DFT results

Task: estimate the HSE06 result for monoclinic gallium(III) sulfide (ε_[010] = -1%, uniaxial).
Answer: unit cell dimension a 11.37 Å, b lattice parameter 6.433 Å, c 7.085 Å, theoretical density 3.529 g/cm3, average distance from each atom to its closest neighbor 2.248 Å and minimum distance from Ga to its nearest neighbors 2.202 Å
When Ga2S3 (monoclinic ordered metal-deficient zinc blende, Cc) is measured, a = 11.117 Å (Cc setting, powder XRD, on the paper's own axes). When unstrained Ga2S3 (Cc) is measured, the density is 3.7 g/cm³.

Q: What does r²SCAN give for PbSnSe<sub>2</sub> (P4/mmm, tetragonal) (-1.6% (001) biaxial strain)?
A: The unit cell dimension a is 4.248 Å, the c is 6.120 Å, the theoretical density is 7.275 g/cm3, the average distance from each atom to its closest neighbor is 3.004 Å, the minimum distance from Pb to its nearest neighbors is 3.004 Å and the maximum distance from Pb to its first-shell neighbors is 3.060 Å.

Q: What does r2SCAN+D3(BJ) give for r-BS (R-3m)?
A: The unit cell dimension a is 3.043 Å and the average distance from each atom to its closest neighbor is 1.820 Å.
Experimentally, BS (R-3m) has a = 3.059, c = 20.371 Å (rhombohedral r-BS, hexagonal setting, powder X-ray diffraction).

Task: estimate the r²SCAN result for an As dopant on a N site (site 2 of 2) in Hf<sub>8</sub>CN<sub>4</sub> (R-3m, rhombohedral) (substitution level 1/8).
Answer: unit cell dimension a 6.520 Å, c 15.94 Å, average distance from the dopant site to its 6 nearest neighbors 2.474 Å and volume change per atom 4.493 %

Task: estimate the r2SCAN+D3(BJ) result for Ca<sub>3</sub>Fe<sub>2</sub>O<sub>5</sub>Br<sub>2</sub> (I4/mmm, tetragonal) (-4.5% (001) biaxial strain).
Answer: unit cell dimension a 3.682 Å, c 26.29 Å, theoretical density 4.396 g/cm3, average distance from each atom to its closest neighbor 2.200 Å, minimum distance from O to its nearest neighbors 1.858 Å and maximum distance from O to its first-shell neighbors 1.939 Å

Q: What does r²SCAN give for Sc<sub>2</sub>MnMoO<sub>6</sub> (R3, rhombohedral)?
A: The unit cell dimension a is 5.306 Å, the c is 14.25 Å, the theoretical density is 4.829 g/cm3, the average distance from each atom to its closest neighbor is 2.056 Å and the average distance between Sc and its 6 nearest neighbours is 2.134 Å.

Task: estimate the r2SCAN-L result for Bi<sub>2</sub>CdS<sub>4</sub> (C2/m, monoclinic).
Answer: unit cell dimension a 13.170 Å, b lattice parameter 3.997 Å, c 14.900 Å and β angle 115.87 degrees
When Bi2CdS4 (C2/m) is measured, a = 13.12, b = 3.986, c = 14.623 Å (single crystal, 296.2 K, single-crystal X-ray diffraction, on the paper's own axes).

Q: What does r²SCAN give for Ca<sub>4</sub>GaSb (P4/mmm, tetragonal)?
A: The unit cell dimension a is 5.212 Å and the c is 7.434 Å.

Task: estimate the PBEsol result for Pt<sub>5</sub>Ni<sub>3</sub> (Cmmm, orthorhombic) (spin-paired calculation).
Answer: unit cell dimension a 7.366 Å, b lattice parameter 7.668 Å, c 3.788 Å, theoretical density 17.88 g/cm3 and average distance from each atom to its closest neighbor 2.610 Å

Q: What does HSE06 give for ordered Cd<sub>0.75</sub>Zn<sub>0.25</sub>Se<sub>0.625</sub>Te<sub>0.375</sub> (P3m1, trigonal)?
A: The unit cell dimension a is 4.374 Å, the c is 28.74 Å, the theoretical density is 5.519 g/cm3, the average distance from each atom to its closest neighbor is 2.633 Å, the minimum distance from Se to its nearest neighbors is 2.469 Å and the maximum distance from Se to its first-shell neighbors is 2.673 Å.

Q: What does r²SCAN give for CsSrBiBr6 (P312)?
A: The unit cell dimension a is 7.726 Å, the c is 7.868 Å, the theoretical density is 3.711 g/cm3, the average distance from each atom to its closest neighbor is 2.985 Å, the minimum distance from Sr to its nearest neighbors is 3.052 Å and the maximum distance from Sr to its first-shell neighbors is 3.052 Å.

Task: estimate the r2SCAN+D3(BJ) result for Mo<sub>3</sub>S<sub>5</sub>Te (Cm, monoclinic).
Answer: unit cell dimension a 5.583 Å, b lattice parameter 9.665 Å, c 6.669 Å, theoretical density 5.520 g/cm3, average distance from each atom to its closest neighbor 2.435 Å and lattice angle β of the conventional cell 105.7 degrees

Task: estimate the r²SCAN result for an As dopant on a Ge site (site 1 of 4) in Ge<sub>2</sub>Si<sub>3</sub>C<sub>2</sub> (R3m, rhombohedral) (substitution level 1/12).
Answer: unit cell dimension a 3.438 Å, c 61.30 Å, average distance from the dopant site to its 4 nearest neighbors 2.315 Å and volume change per atom -0.349 %

Q: What does r²SCAN give for B2 VRu?
A: The unit cell dimension a is 2.986 Å, the theoretical density is 9.481 g/cm3 and the average distance from each atom to its closest neighbor is 2.586 Å.
Experimentally, VRu (Pm-3m) has a = 3.003 Å (polycrystal, X-ray diffraction).

Task: estimate the r²SCAN result for CaZn (R-3m, rhombohedral).
Answer: unit cell dimension a 4.374 Å and c 20.96 Å

Task: estimate the HSE06 result for ordered Ga<sub>0.6</sub>Al<sub>0.4</sub>P<sub>0.2</sub>As<sub>0.8</sub> (R3m, rhombohedral) (ε_[11-20] = -0.8%, uniaxial).
Answer: unit cell dimension a 3.986 Å, c 48.91 Å, theoretical density 4.417 g/cm3, average distance from each atom to its closest neighbor 2.424 Å, minimum distance from Al to its nearest neighbors 2.440 Å and maximum distance from Al to its first-shell neighbors 2.461 Å